First-principles data

rock-salt MgS (Fm-3m) was studied in HSE06, where its computed E_gap equals 3.83 eV. Th3C2As (P-3m1) was studied in PBEsol, where its formation energy from the elements equals -0.64 eV atom⁻¹. Within optB88-vdW, epsilon-ZrH2 is found to have a computed E_gap of 0.00 eV. Within a calculation of masses (PBEsol's bands fitted to HSE06's, with spin-orbit coupling), Tl2O (P-3m1) (carriers: holes) is found to have an assured Nv*K* for holes (HSE06) of 21.8 and a HSE06 minimum direct VB1–VB2 splitting near the VBM of 2.59 eV. Within PBEsol, Ta2N (P-31m) is found to have a magnetic moment of 0.00 μB per atom. Experiment gives AgTlI2 (I4/mcm) a volume of 33.30 Å³/atom (diffraction). Within PET-OMat-S (machine-learned potential), AgTlI2 (I4/mcm) is found to have a volume per atom of 35.6 Å³ per atom. Within r2SCANh, NaPrTc2O6 (Pmn2_1) (remark: 4f moments left out) is found to have a maximum local magnetic moment of 1.58 μ_B, a magnetization of 0.00 T and an energy of the lowest non-ferromagnetic order relative to the ferromagnetic state of -228 meV per magnetic atom. Sr2SnI6 (R-3m) was studied in r2SCAN, where its high-frequency dielectric constant equals 4.20. NaMoSi2O6 (C2/c) was studied in r2SCAN, where its energy relative to competing phases equals 16 meV atom⁻¹. K2Be2TeS4 (C2/m) was studied in HSE06, where its computed E_gap equals 2.53 eV. Within PBE, cubic perovskite PbGeO3 is found to have a formation energy from the elements of -1.27 eV atom⁻¹. CaMg2Ga2N4 (Cm) was studied in r2SCAN, where its formation energy from the elements equals -0.83 eV atom⁻¹. Within HSE06@PBE, HgZn3S4 (P-4m2) (-2.4% biaxial strain in the (001) plane) is found to have a computed smallest direct gap of 2.244 eV. Within r2SCAN+U, WICl2 (Ama2) is found to have a maximum local magnetic moment of 1.92 μ_B, a magnetization of 0.00 T and an energy of the lowest non-ferromagnetic order relative to the ferromagnetic state of -30 meV per magnetic atom. A sheet of 1T-TiTe2 (2 layers) was studied in PBE+D3(BJ), where its cleaving energy equals 0.67 J/m2. Within PET-OMAD-S (machine-learned potential), K5Ca2Bi3 (I4/mmm) is found to have a C44 of 10.67 GPa, a Poisson's ratio (Voigt–Reuss–Hill average) of 0.247, a longitudinal sound speed in the polycrystalline material of 2.784 km s⁻¹, a polycrystalline shear wave velocity of 1.613 km s⁻¹ and a Debye temperature (elastic) of 155.7 K. Within r2SCAN, Nb5Ni4P4 (I4/m) is found to have a theoretical density of 7.90 g/cm3, an energy relative to competing phases of -49 meV atom⁻¹, a cohesive energy of the solid of 5.87 eV atom⁻¹ and a total DOS at the Fermi energy of 0.41 per eV per atom. KSnBiAs2 (R3m) was studied in r2SCAN with spin-orbit coupling, where its electronic band gap Eg at the r²SCAN+SOC level equals 0.12 eV. Within r2SCAN, Cs2Sn2S3 (I-4) is found to have a formation energy from the elements of -0.91 eV atom⁻¹. Within PBEsol+DMFT at 600 K, LiRuO2 (Pnnm) (double counting: following, kelvin: 600) is found to have a magnetic-ion contribution to the states at the poorer edge of the DMFT gap (0 if there is no gap or a wide band sets it) of 0.0 %. ScGeSbO6 (P312) was studied in r2SCAN, where its magnetic moment equals 0.00 μB per atom. BaSrH2I2 (P4mm) was studied in r2SCAN, where its energy relative to competing phases equals 17 meV atom⁻¹. Within PBEsol+DMFT at 600 K with a fixed double counting, paramagnetic, Ti3Se4 (P6_3/m) is found to have a m*/m_band (DMFT) of 1.3, a Sommerfeld constant per formula unit calculated within DMFT of 8.7 mJ/(mol K²), a largest single-axis instantaneous local moment from dynamical mean-field theory of 1.61 μ_B and a largest screened local moment along one axis from paramagnetic DMFT of 0.2 μ_B. Within r2SCAN, UCu2P2 (P-3m1) is found to have a volume per atom of 16.9 Å³ per atom. TaReP (Pnma) was studied in PBEsol, where its volume per atom equals 14.3 Å³ per atom. Measurements on HgS (F-43m) find a volume of 25.05 Å³/atom (diffraction). beta-HgS was studied in PW91, where its volume per atom equals 27.4 Å³ per atom. Within G0W0 with spin-orbit coupling, TlGaO2 (R32) is found to have a computed E_gap of 3.89 eV. Within r2SCAN+rVV10, K2AuSb (Cmcm) is found to have a volume per atom of 32.9 Å³ per atom. Within PET-MAD-S 1.6+D3(BJ) (machine-learned potential), a sheet of SnSSe (P6_3mc) (2 layers) is found to have a cleaving energy of 0.32 J/m2. Within r2SCAN+rVV10, BaRuVF9 (R3m) is found to have a magnetic moment of 0.00 μB per atom. Within r2SCAN+rVV10, KNi2GeP (Pnma) is found to have a formation energy from the elements of -0.39 eV atom⁻¹. Experimentally, TlCl3 (C2/m) has a density of 4.7 g/cm³ (298 K). TlCl3 (C2/m) was studied in rev-vdW-DF2, where its theoretical density equals 4.56 g/cm3 and its energy relative to competing phases equals -52 meV atom⁻¹.